Simulation summary

Q: What does DFT-r2SCAN give for Y$_{2}$PtAuAl$_{4}$ (space group Amm2)?
A: The CIELAB lightness L* is 79, the colour parameter a* is 1, the CIE 1976 b* coordinate is 1 and the CIELAB chroma is 1.

Q: What does DFT-r2SCAN give for Ca$_{3}$La$_{3}$Si$_{4}$ (space group Amm2)?
A: The elastic tensor component C$_{44}$ is 33.6 GPa, the elastic tensor component C$_{55}$ is 40.5 GPa and the elastic tensor component C$_{66}$ is 48.2 GPa.

Task: estimate the r2SCAN shifted to the HSE06 gap result for Sr$_{2}$CePtO$_{6}$ (space group P2$_{1}$/c).
Answer: n (λ = 589 nm, E at 3° to c) 2.30, b-axis refractive index at 589 nm 2.30 and refractive index at 589 nm nearly normal to the bc plane 2.31

Q: What does PET-OMat-S (machine-learned potential) give for PtZn$_{4}$Ag$_{4}$ (space group Cm)?
A: The cell volume per atom is 16.2 Å³ per atom.

Q: What does r2SCAN+rVV10 give for Th$_{2}$CCl$_{3}$ (space group C2/m)?
A: The elastic tensor component C$_{11}$ is 60.5 GPa, the elastic tensor component C$_{12}$ is 15.7 GPa, the elastic tensor component C$_{13}$ is 16.7 GPa, the elastic tensor component C$_{22}$ is 99.9 GPa, the elastic tensor component C$_{23}$ is 34.6 GPa and the elastic tensor component C$_{33}$ is 78.7 GPa.

Task: estimate the DFT-r2SCAN result for V$_{5}$CoIr$_{4}$ (space group P4/mmm).
Answer: orbital-resolved DOS at E$_{F}$ for V 3d (eV⁻¹ per V atom) 1.27, orbital-resolved DOS at E$_{F}$ for Co 3d (eV⁻¹ per Co atom) 0.41 and orbital-resolved DOS at E$_{F}$ for Ir 5d (eV⁻¹ per Ir atom) 0.37

Q: What does DFT-PBEsol give for Cu$_{3}$Sc$_{3}$SiSe$_{8}$ (space group P$\bar{4}$) ((001) in-plane biaxial strain of -3.6%, no out-of-plane cell relaxation)?
A: The wavenumber of the lowest-lying optical phonon at the Brillouin zone centre (negative if imaginary) is -38.31 1/cm.

Q: What does DFT-r2SCAN give for Fe7Ni5P4 (space group P1)?
A: The saturation magnetization is 1.14 T and the spin polarization ratio at the Fermi level is -41 %.

Task: estimate the DFT-PBEsol result for a slab model of the (11$\bar{2}$0) surface of Zr$_{2}$InN (slab thickness of about 10 Å, indexed in the ordered cell, In atoms nearest the surface replaced with Ga).
Answer: vacuum work function 3.24 eV

Q: What does r2SCAN+rVV10 give for K2Sc2SnS6 (space group C2/m)?
A: The F$_{vib}$(50 K) is 37 meV per atom, the F$_{vib}$(100 K) is 34 meV per atom, the F$_{vib}$(200 K) is 18 meV per atom, the F$_{vib}$(298 K) is -8 meV per atom, the F$_{vib}$(600 K) is -130 meV per atom and the F$_{vib}$(1000 K) is -351 meV per atom.

Task: estimate the r2SCAN+SOC result for free carriers (electrons) in AgHg$_{2}$AlTe$_{4}$ (space group I$\bar{4}$2m) (remark: The undoped crystal's own electrons and holes change the coefficient by 10 μV/K or more up to 10¹⁸ per cm³ at 600 K and up to 10¹⁸ at 900 K, and the second set's often at heavier doping and lower temperature too. Those values hang on the gap, and on giving electrons and holes the same relaxation time. r2SCAN usually makes a gap too narrow. HSE06 gives these bands a gap of 0.74 eV).
Answer: thermopower S with 1e+18 carriers/cm³ at 600 K -221 uV/K and thermopower S with 1e+19 carriers/cm³ at 600 K -102 uV/K

Task: estimate the PBE+D3 result for orthorhombic Ba2SiO4 (space group Pnma).
Answer: cell volume per atom 15.9 Å³ per atom
As measured, Ba2SiO4 (Pnma) has a volume of 15.84 Å³/atom (diffraction).

Task: estimate the DFT-r2SCAN result for LuAsSe (space group Pnma).
Answer: nearest-neighbour As–As distance 2.56 Å and minimum Lu–Se interatomic distance 2.84 Å

Q: What does DFT-r2SCAN give for SrCaAl$_{4}$O$_{8}$ (space group Imm2)?
A: The elastic tensor component C$_{11}$ is 166 GPa, the elastic tensor component C$_{12}$ is 54.2 GPa, the elastic tensor component C$_{13}$ is 44.7 GPa, the elastic tensor component C$_{22}$ is 195 GPa, the elastic tensor component C$_{23}$ is 76.1 GPa and the elastic tensor component C$_{33}$ is 169 GPa.

Task: estimate the DFT-r2SCAN result for Y$_{2}$Ir$_{3}$Sn$_{5}$ (space group Cmc2$_{1}$).
Answer: Bader volume averaged over Y sites 15.6 Å^3, Bader volume averaged over Ir sites 25.3 Å^3 and Bader volume averaged over Sn sites 20.8 Å^3

Q: What does SevenNet-l3i5 (machine-learned potential) give for RbUO3 (space group Pm-3m)?
A: The cell volume per atom is 16.6 Å³ per atom.
When it is measured, the volume is 16.15 Å³/atom (diffraction).

Q: What does DFT-r2SCAN give for Mo$_{3}$CrRh$_{4}$ (space group I4/mmm)?
A: The minimum Cr–Rh interatomic distance is 2.69 Å, the minimum Mo–Rh interatomic distance is 2.69 Å and the nearest-neighbour Mo–Mo distance is 2.72 Å.

Q: What does DFT-r2SCAN give for SrSc$_{4}$O$_{6}$ (space group Cmcm)?
A: The unscreened intraband plasma energy is 2.72 eV, the minimum unscreened plasma energy over polarizations is 1.05 eV, the lowest plasmon energy is 2.30 eV, the photon-energy span of the clear window above the plasmon is 2.87 eV, the −ε′/ε″ (633 nm) is 0.59 and the solar absorptance of an opaque sample is 53 %.

Q: What does DFT-r2SCAN give for Sc$_{2}$Hf$_{4}$C$_{3}$S$_{3}$ (space group C2/c)?
A: The centre of gravity of the occupied S 3p states with respect to the Fermi energy is -5.00 eV.

Q: What does DFT-r2SCAN give for LiYPb2 (space group P4/mmm)?
A: The Re ε$_{r}$ at 633 nm wavelength is -9.7 and the imaginary part of the dielectric function at 633 nm is 13.

Q: What does r2SCAN+rVV10 give for K2CaNpTe4 (space group P2/m)?
A: The largest on-site spin moment (sphere-integrated) is 3.30 μ_B.

Q: What does DFT-r2SCAN give for Pd3Sn2 (space group Ibam)?
A: The tin electric field gradient (V$_{zz}$) is -9.99 ×10²¹ V/m² and the (V$_{xx}$ − V$_{yy}$)/V$_{zz}$ at the Sn site is 0.47.

Q: What does r2SCAN+rVV10 give for Rb$_{3}$KTl$_{4}$Cl$_{8}$ (space group R$\bar{3}$m)?
A: The effective mass of electrons in the (001) plane is 0.46 m_e and the c-axis electron effective mass is 0.65 m_e.

Task: estimate the DFT-r2SCAN result for InPd2Tm (space group Fm-3m).
Answer: superconducting critical temperature T$_{c}$ at μ* = 0.10 without 4f magnetic moments 1.1 K and superconducting critical temperature T$_{c}$ at μ* = 0.16 without 4f magnetic moments 0.35 K